First-principles data

[r²SCAN+rVV10] Tl3HgNbO5 (space group Cm, #8): density ρ = 9.45 g/cm3, E_hull (compound itself excluded from the hull) = 67 meV atom⁻¹, cohesion energy = 4.32 eV/atom
[r²SCAN+rVV10] C3O2 (space group Cmc21): formation energy from the elements = -0.57 eV/atom
[r²SCAN+rVV10] Rb2AgNbS4 (space group Pccm, #49): density ρ = 3.72 g/cm3, cohesion energy = 4.14 eV/atom
[revPBE+U+D4] Mg2ZnO3 (space group P-3m1, #164): static dielectric constant κ = 9.9
[r²SCAN+rVV10] Na3Mo2Br9 (space group Cm, #8): density ρ = 4.00 g/cm3, cohesion energy = 3.20 eV/atom
[PBEsol] zinc-blende cadmium(II) selenide: bulk modulus K = 52 GPa; vs experiment: CdSe (wurtzite, P63mc): bulk modulus 53 GPa
[r2SCAN] SrRu2Ge2 (space group P4/nmm, #129): density ρ = 7.68 g/cm3, cohesion energy = 4.83 eV/atom, density of states at the Fermi level = 0.55 per eV per atom
[HSE06] Bi2Se3 (dibismuth triselenide) (space group C2/c, #15): computed energy gap = 0.79 eV; vs experiment: Bi2Se3 (tetradymite, R-3m): band gap 0.27 eV (298 K)
[r2SCAN] Zr2PtCu (space group Fm-3m, #225): formation energy from the elements = -0.57 eV/atom
[r2SCAN] Zr6NiAl2 (space group P-62m, #189): density ρ = 6.00 g/cm3, E_hull (compound itself excluded from the hull) = 7 meV atom⁻¹, cohesion energy = 5.48 eV/atom, density of states at the Fermi level = 1.10 per eV per atom
[r²SCAN+U] FeTaO4 (iron orthotantalate) (space group Cmmm, #65): computed energy gap = 2.32 eV
[r²SCAN+U] LiCdWF8 (space group I-4, #82): density ρ = 5.76 g/cm3
[r2SCAN] Rb3TeO4F (space group P-43m, #215): average volume per atom = 22.8 Å3/atom
[PBEsol] CsRbZrCl6 (space group F-43m), neutral Li interstitial, 36-atom cell, from the pure elements (remark: doubtful: it includes the strain energy of another functional's geometry): E_form = -0.43 eV
[r2SCAN] InGePN4 (space group I-4, #82): formation energy from the elements = -0.24 eV/atom
[LDA] TiMo3 (space group Cmmm): density of electronic states g(E) within roughly 0.2 eV on either side of the Fermi level = 0.861 states/eV per atom, Fermi velocity averaged over the Fermi surface = 4.688 10⁵ m/s
[phonons alone in PBEsol, at 300 K] perovskite LiNiH3: electron mean free path at 300 K = 24.9 nm
[MACE-MPA-0 (machine-learned potential)] rock-salt scandium monoantimonide, +1% isotropic strain within the (110) plane: lowest zone-centre optic mode frequency (negative when imaginary) = 182.7 cm⁻¹
[r²SCAN+rVV10] VSI (space group P21/m, #11): maximum local magnetic moment = 1.74 μ_B, magnetization = 0.30 T
[EAM (force field)] B20 PtAl, pressure: 3 GPa: average volume per atom = 15.0 Å3/atom
[PBEsol] Fe2Co3 (space group I4/mmm, #139), (001) surface, d_slab = 7.1 Å: density of electronic states g(E) within roughly 0.2 eV on either side of the Fermi level = 0.732 states/eV per atom, spin polarization near EF = -58.76 %, maximum local spin moment = 2.653 μ_B
[MACE-MPA-0+D3(BJ) (machine-learned potential)] W2MoS4Se2 (space group Cm), sheet, 1 layer: cleavage energy = 0.53 J m-2
[the learned potential PET-MAD, at its own relaxed structure and not DFT's] La6Ru3Bi2 (space group C2/m, #12): MLIP-relaxed volume = 30.46 Å3/atom, MLIP formation energy (MLIP-relaxed structures) = -0.479 eV/atom, ML-potential decomposition energy (negative if stable, all structures relaxed with the same potential) = 179 meV atom⁻¹
[r2SCAN] ReCoSi (space group Imma): shear modulus μ = 186 GPa, modulus of elasticity = 468 GPa
[revPBE+D3] MgCd2SeTe2 (space group P3m1): lowest zone-centre optic mode frequency (negative when imaginary) = 17.54 cm⁻¹
[r2SCAN] NaBi2InO6 (space group R3): bulk modulus K = 107 GPa
[PBEsol] Sc2SCl2 (space group P-3m1, #164): formation energy from the elements = -2.08 eV/atom
[r2SCAN] ordered Mg0.25Hg0.5Zn0.25S (space group Pmn21, #31): magnetic moment = 0.00 Bohr magnetons per atom
[PBEsol] ScAuGe (space group P63mc) (remark: doubtful): electron-phonon resistivity at 300 K = 53.6 μΩ-cm; vs experiment: resistivity 60 μΩ cm (polycrystal, 300 K)
[r²SCANh] ordered SrHf0.5Ti0.5O3 (space group Fm-3m, #225): average volume per atom = 12.8 Å3/atom
[r²SCAN+D4] RhI2Br (space group C2/m, #12): density ρ = 5.82 g/cm3, E_hull (compound itself excluded from the hull) = 3 meV atom⁻¹
[GW (G0W0 from PBE)] ordered Mg0.5Zn0.5O (space group P4/mmm, #123), -1.2% isotropic strain within the (001) plane: computed energy gap = 3.54 eV; vs experiment: Mg0.5Zn0.5O (alloy): band gap 4.5 eV (film)